Calculated properties

| compound | space group | case | method | remark | result | experiment |
|---|---|---|---|---|---|---|
| HgZn3S3Te | R3m | fixed PbZn3S3Te cell | GGA-PBEsol | - | density of states within about 0.2 eV of the Fermi level 0.270 states/eV per atom | - |
| PdIn3Bi3 | I4mm | - | SCAN | doubtful | density of states within about 0.2 eV of the Fermi level 0.445 states/eV per atom | - |
| Co2CrS4 | P-42m | - | vdW-DF-cx | - | density of states within about 0.2 eV of the Fermi level 0.827 states/eV per atom; spin polarisation near the Fermi level 42.54 %; largest spin moment on one atom 0.718 μB | - |
| YNiGe2 | R-3m | - | r2SCAN+rVV10 | - | density of states within about 0.2 eV of the Fermi level 0.294 states/eV per atom; mean Fermi velocity 6.499 10⁵ m/s; Drude plasma energy (mean over directions) 4.499 eV; Drude plasma energy (in the basal plane) 4.445 eV; Drude plasma energy (along c) 4.603 eV; resistivity times mean free path, ρλ (mean over directions) 17.61 10⁻¹⁶ Ω m² | - |
| HfCuSn | F-43m | - | optB88-vdW | - | density of states within about 0.2 eV of the Fermi level 0.519 states/eV per atom; mean Fermi velocity 5.475 10⁵ m/s | - |
| FeZn7 | Fm-3m | - | r2SCAN meta-GGA | - | density of states within about 0.2 eV of the Fermi level 0.280 states/eV per atom; spin polarisation near the Fermi level -7.00 %; largest spin moment on one atom 2.712 μB | - |
| ε-triiron nitride | - | - | optB88-vdW | - | density of states within about 0.2 eV of the Fermi level 0.939 states/eV per atom; spin polarisation near the Fermi level -32.92 %; largest spin moment on one atom 1.888 μB | ordered moment 2 μB (powder, for Fe, SQUID magnetometry) |
| CrMnPt6 | P4/mmm | - | DFT-LDA | - | density of states within about 0.2 eV of the Fermi level 1.123 states/eV per atom; spin polarisation near the Fermi level 54.10 %; largest spin moment on one atom 3.553 μB | - |
| ScZrInGa | P4mm | - | OFR2 | - | density of states within about 0.2 eV of the Fermi level 0.931 states/eV per atom | - |
| Mg2Pd3Sb | P-3m1 | biaxially strained by -1.2% in the (0001) plane | HSEsol | - | density of states within about 0.2 eV of the Fermi level 0.289 states/eV per atom; energy relative to the unstrained cell 3.423 meV/atom; mean in-plane stress, positive in tension -2.971 GPa | - |
| Zr2TiN3 | Immm | - | r2SCAN meta-GGA | - | density of states within about 0.2 eV of the Fermi level 0.397 states/eV per atom; Drude plasma energy (mean over directions) 7.544 eV; resistivity times mean free path, ρλ (mean over directions) 7.057 10⁻¹⁶ Ω m² | - |
| ε-FeSi-type nickel monosilicide | - | biaxially strained by -2% in the (001) plane | SCAN+rVV10 | - | density of states within about 0.2 eV of the Fermi level 0.289 states/eV per atom; energy relative to the unstrained cell 6.572 meV/atom; mean in-plane stress, positive in tension -4.001 GPa | - |
| Cu3Ni | I4/mmm | - | GGA-PBEsol | - | density of states within about 0.2 eV of the Fermi level 0.463 states/eV per atom; mean Fermi velocity 5.409 10⁵ m/s; Drude plasma energy (mean over directions) 6.175 eV; Drude plasma energy (in the basal plane) 6.010 eV; Drude plasma energy (along c) 6.491 eV; resistivity times mean free path, ρλ (mean over directions) 8.084 10⁻¹⁶ Ω m² | - |
| Zr5Co | P4/mmm | applied [100]–[001] shear of +4.5% | rMS-RPBEl | - | density of states within about 0.2 eV of the Fermi level 1.120 states/eV per atom | - |
| ScZrRuRh | F-43m | - | r2SCAN+SOC | - | density of states within about 0.2 eV of the Fermi level 0.332 states/eV per atom | - |
| TiTaNbRu3 | P3m1 | - | SOGGA | - | density of states within about 0.2 eV of the Fermi level 1.192 states/eV per atom | - |